Formula & Space group & Case & Method & Average volume per atom [Å3/atom] & experiment \\
\hline
RbH3 & R3m & - & r2SCAN meta-GGA & 18.6 & - \\
TiMnSb & P4/nmm & - & r2SCAN meta-GGA & 17.1 & - \\
HfNb6C2N5 & Imm2 & at 12 GPa & PET-MAD-S 1.6 (machine-learned potential) & 10.7 & - \\
MgRhIrIn & F$\bar{4}$3m & - & r2SCAN meta-GGA & 15.7 & - \\
hexagonal Na$_3$Bi & P6$_3$/mmc & - & r²SCAN+rVV10 & 30.3 & - \\
pyrochlore Sc2Si2O7 & Fd-3m & at 4 GPa & rigid-ion Morse (force field) & 9.5 & Sc2Si2O7 (C2/m) at ambient pressure: volume = 11.47 Å³/atom (diffraction) \\
Sn$_2$TiTe$_6$ & R$\bar{3}$ & - & optB88-vdW & 32.1 & - \\
ordered ZrSnS$_{2.5}$SeTe$_{0.5}$ & P3m1 & periodic 4/4 multilayer & r²SCAN+D3(BJ) & 24.8 & - \\